Simulation summary

formula & space group & system & functional & result & experiment \\
\hline
Rb$_2$W$_2$O$_7$ & P2$_1$/c & - & r2SCAN with independent particles and HSE06's gap, at long wavelengths & static birefringence Δn (IPA) 0.073; long-wavelength refractive index (IPA) 1.99 & - \\
YAlSi & P-6m2 & - & r²SCAN & volume per atom 20.1 Å³/atom & YAlSi (Cmcm): volume = 19.57 Å³/atom (diffraction) \\
MgO & - & 6 GPa & PW91 & calculated lowest direct bandgap 4.657 eV & MgO (Fm-3m) at ambient pressure: band gap = 7.8 eV \\
MgZn2-type ZrRe$_2$ & - & - & PBEsol & ω$_{log}$ 14.2 meV; intrinsic London penetration depth 67 nm; intrinsic coherence length ξ$_0$ 32 nm; relative width of the superconducting gap distribution on the Fermi surface 25 %; λ$_{ep}$⟨(ħω)²⟩ 220 meV² & - \\